formula  space group  case  theory  remark  result  measured
ZrSiS  #129  -  r2SCAN, at 300 K with vibrations  -  atomic volume 17.3 Å3/atom  volume 16.95 Å³/atom (diffraction)
Ca2YAu2  P4/mbm  -  DFT-r2SCAN  -  ħω_p (intraband, unscreened) 2.73 eV; minimum unscreened plasma energy over polarizations 2.40 eV; lowest-energy plasmon 3.91 eV; transparency bandwidth above the plasmon resonance 0.00 eV; localized surface plasmon resonance quality factor −ε_1/ε_2 at 633 nm 0.78; solar absorptance α_s (opaque) 35 %  -
MoGeSi  #22  -  DFT-PBEsol  -  theoretical bandgap energy 0.00 eV  -
C16H12Cl3NO3  #2  -  r2SCAN+rVV10 shifted to the HSE06 gap  -  n at 589 nm along the indicatrix axis 47° from the crystallographic c axis 1.64; index of refraction at 589 nm along a principal axis tilted 58° from b 1.83; refractive index for 589 nm light polarised at an angle of 33° to the a-axis 1.94  -
Zn4SeTe3  R3m  -  DFT-PBEsol  -  K_0 53 GPa  -
Cd7MgO8  #156  lithium on the cadmium site (LiCd), on the 1b lattice site, (x, y, z) = (1/3, 2/3, 0.49)  r2SCAN with HSE06 band edges  -  (0/1-) charge transition level above the VBM 0.44 eV; (0/1-) charge transition level below the CBM 1.02 eV  -
AsI3  #162  -  r2SCAN+rVV10 shifted to the HSE06 gap  -  theoretical excess of the optical onset over the energy gap 0.06 eV; direct-transition absorption onset at α = 10 × 10⁴ cm⁻¹ 2.63 eV; coefficient of direct absorption for 589 nm light 0.00 per μm; ideal solar cell efficiency η (thickness L = 0.5 μm, direct absorption) 10.6 %  -
AuCs2Cl  #225  -  DFT (LDA)  -  enthalpy of formation -1.17 eV per atom  -
Hg2Mg3Se3Te2  #8  -  PET-OMat-S (machine-learned potential)  -  atomic volume 31.0 Å3/atom  -
BiAu4Ba  #216  -  DFT-r2SCAN  -  dip position in the reflection spectrum 540 nm; reflectance at the dip 46 %  -
cubic K2CsSb  -  tin on the antimony site (SnSb), in the growth regime where the defect forms most readily  r2SCAN+rVV10 with HSE06 band edges  -  formation energy (E_F = E_g/2) 0.42 eV  -
La4MnSi3O13  P63  at 300 K  r2SCAN+U  -  50% quantile of the κ_L-weighted phonon frequency distribution for a 100 nm grain size 55 cm^-1; 90% quantile of the κ_L-weighted phonon frequency distribution for a 100 nm grain size 198 cm^-1  -
(010)-oriented B5P2AsSb2 surface  #44  thickness t = 6.8 Å  DFT-r2SCAN  -  surface ionisation energy 4.95 eV  -
CuSi2P3  #9  antisite silicon on the copper sublattice (SiCu)  r2SCAN with HSE06 band edges  further charges may be stable  (3+/1+) charge transition level above the VBM 0.46 eV; (3+/1+) charge transition level below the CBM 0.52 eV  -
GaZn2Rh2  #127  -  DFT-r2SCAN  -  mean imaginary dielectric constant ε₂ due to interband transitions at wavelengths of 800 to 2500 nm 11  -
Zn2ScGe2  #63  -  DFT-r2SCAN  -  electric field gradient (EFG) V_zz at scandium nuclei 0.49 ×10²¹ V/m²; η of the EFG at Sc 0.07; magnitude of e²qQ/h at the Sc site 2.61 MHz; highest NQR transition frequency for Sc 0.558 MHz  -
In2GeS  #122  -  r2SCAN+rVV10  -  percent change in lattice parameter a per 1% change in volume 0.35; per cent change in c-axis length for a unit-cell volume change of 1 per cent 0.29  -
HfPbS3  #62  free carriers (electrons)  HSE06+SOC  -  thermopower at 900 K for a doping level of 1e+18 cm⁻³ -681 μV K⁻¹; thermopower at 900 K for a doping level of 1e+19 cm⁻³ -483 μV K⁻¹; thermopower at 900 K for a doping level of 1e+20 cm⁻³ -288 μV K⁻¹; thermopower at 900 K for a doping level of 1e+21 cm⁻³ -113 μV K⁻¹  -
Fd-3m TiW(100) [bcc (100)] on P21/m NbSe3(001)  -  -  r2SCAN+rVV10  -  work of interfacial separation 3.44 J/m²; shortest distance across the interface 2.49 Å; ΔΦ (TiW relative to NbSe3) -0.78 eV  -
NaKCs2Se2  #72  -  r2SCAN+rVV10  -  electron effective mass m* 0.29 m_e  -
Ba2SnTe3  C2/m  -  HISS  -  theoretical bandgap energy 2.09 eV  -
(110)-oriented YBiAs2O8 surface  #119  2 O termination above YAs and, on the other side, 2 O termination above BiAs  DFT-r2SCAN  -  mean specific surface energy 0.83 J/m²; average of the principal surface stresses (mean of both faces, tension positive) 1.6 N/m  -
CoAu2AgIn2  R3m  on the lattice of PdAu2AgIn2  DFT-r2SCAN  -  net magnetization 0.32 Bohr magnetons per atom  -
BiBr2Cl  #12  -  r2SCAN+rVV10  -  electric field gradient (EFG) V_zz at bismuth nuclei -6.23 ×10²¹ V/m²; η of the EFG at Bi 0.48; magnitude of e²qQ/h at the Bi site 63.5 MHz; highest NQR transition frequency for Bi 10.4 MHz; electric field gradient (EFG) V_zz at bromine nuclei -24.4 ×10²¹ V/m²; η of the EFG at Br 0.02  -